* LaFe₂P₂ [No. 139], 6 GPa: PBEsol+DMFT electronic heat capacity coefficient γ 8.500 mJ/(mol K²); vs experiment: LaFe2P2 (I4/mmm): Sommerfeld coefficient = 19.3 mJ/(mol K²) (by heat capacity, on a polycrystal)
* WCo5 [Cmmm], +2.4% biaxial strain in the (001) plane: PBEsol+DMFT electronic heat capacity coefficient γ 39.624 mJ/(mol K²)